| compound | symmetry | system | functional | remark | result | experiment |
|---|---|---|---|---|---|---|
| monoclinic Sr4CrFeO6 | No. 12 | - | vdW-DF2 | - | largest spin moment on one atom 3.254 μB | - |
| monoclinic MgMn3Hg2Te6 | No. 5 | - | HSE06 | - | largest spin moment on one atom 4.531 μB | - |
| rhombohedral ZrNi3S3 | No. 148 | - | HSE06 | doubtful: the cells may be in different spin or electronic states, so their differences needn't come from the stated change | largest spin moment on one atom 0.641 μB | - |
| triclinic C32H22CuN8O4S4 | No. 1 | at 2 gigapascals | rVV10 | - | largest spin moment on one atom 0.330 μB | - |
| cubic SrCu3Sn4O12 | No. 204 | - | vdW-DF2 | - | largest spin moment on one atom 0.573 μB | - |
| 2H delafossite CuCrO2 | - | under biaxial strain of +1.5% in the (0001) plane, other dimensions fixed | LDA | - | largest spin moment on one atom 2.648 μB | unstrained CuCrO2 (R-3m): ordered moment 2.8 μB (single crystal, for Cr, 5 K, neutron diffraction) |
| monoclinic Na3ErCl6 | No. 14 | (010)-oriented surface, 7.3 Å thick film | HSE06 | - | largest spin moment on one atom 2.963 μB | - |
| W3ReS4Se4 | Pmm2 | - | HSE06+D3(BJ) | - | largest spin moment on one atom 0.674 μB | - |
| NaCrTiS4 | Cm | at 10 GPa | HLE17 | - | largest spin moment on one atom 3.168 μB | - |
| tetragonal Li2MnCl4 | No. 82 | spiral magnetic structure, 120° turn angle | PBEsol | - | largest spin moment on one atom 4.335 μB; energy relative to the parallel start -1.606 meV per Mn atom | - |
| tetragonal FePt2 | No. 141 | moments aligned ferromagnetically | HSE12s | - | largest spin moment on one atom 3.643 μB | - |
| CoTeMoO6 | P21212 | - | r²SCAN | not the ground state | largest spin moment on one atom 2.647 μB | ordered moment 3.13 μB (for Co, 10 K, powder neutron diffraction) |